First-principles data

[PBEsol on HSE06 bands + spin-orbit coupling] wurtzite BP [P6₃mc, hexagonal] (remark: doubtful): electron mobility at 300 K (mean over directions) = 3566 cm²/(V s), electron mobility at 300 K (in the basal plane) = 2827 cm²/(V s), electron mobility at 300 K (along c) = 5044 cm²/(V s), electron mobility at 300 K (in the strained plane, on average) = 2827 cm²/(V s), electron mobility at 300 K (normal to the strained plane) = 5044 cm²/(V s), hole mobility at 300 K (mean over directions) = 2018 cm²/(V s) [measured: BP (F-43m): electron mobility 120 cm²/(V s) (300 K, drift mobility, purest material), hole mobility 500 cm²/(V s) (1e+18 carriers per cm³, 295 K); BP (zincblende, F-43m): electron mobility 120 cm²/(V s) (300 K, drift mobility), electron mobility 120 cm²/(V s)]
[PBEsol on HSE06 bands + spin-orbit coupling] Ga2AlBN4 [P-42m], +1.5% shear strain between [100] and [001]: electron mobility at 300 K (mean over directions) = 823.1 cm²/(V s), hole mobility at 300 K (mean over directions) = 82.60 cm²/(V s)
[PBEsol on HSE06 bands + spin-orbit coupling] InAl₂N₃ [Imm2, orthorhombic], +1% biaxial strain parallel to (010): electron mobility at 300 K (mean over directions) = 702.1 cm²/(V s), electron mobility at 300 K (in the strained plane, on average) = 724.3 cm²/(V s), electron mobility at 300 K (normal to the strained plane) = 657.7 cm²/(V s), hole mobility at 300 K (mean over directions) = 26.22 cm²/(V s), hole mobility at 300 K (in the strained plane, on average) = 36.01 cm²/(V s), hole mobility at 300 K (normal to the strained plane) = 6.644 cm²/(V s)
[PBEsol on HSE06 bands + spin-orbit coupling] w-BN [P63mc], +1.2% uniaxial strain along [11-20]: electron mobility at 300 K (mean over directions) = 2380 cm²/(V s), electron mobility at 300 K (along the stress) = 2162 cm²/(V s), electron mobility at 300 K (across the stress, on average) = 2489 cm²/(V s), hole mobility at 300 K (mean over directions) = 659.6 cm²/(V s), hole mobility at 300 K (along the stress) = 479.4 cm²/(V s), hole mobility at 300 K (across the stress, on average) = 749.7 cm²/(V s) [measured: unstrained BN (cubic, F-43m): electron mobility 200 cm²/(V s) (300 K), hole mobility 500 cm²/(V s) (300 K)]
[PBEsol on HSE06 bands + spin-orbit coupling] CuPt-ordered Ga₀.₅Al₀.₅As (remark: doubtful): electron mobility at 300 K (mean over directions) = 3872 cm²/(V s), electron mobility at 300 K (in the basal plane) = 4315 cm²/(V s), electron mobility at 300 K (along c) = 2986 cm²/(V s), electron mobility at 300 K (in the strained plane, on average) = 4315 cm²/(V s), electron mobility at 300 K (normal to the strained plane) = 2986 cm²/(V s), hole mobility at 300 K (mean over directions) = 248.1 cm²/(V s)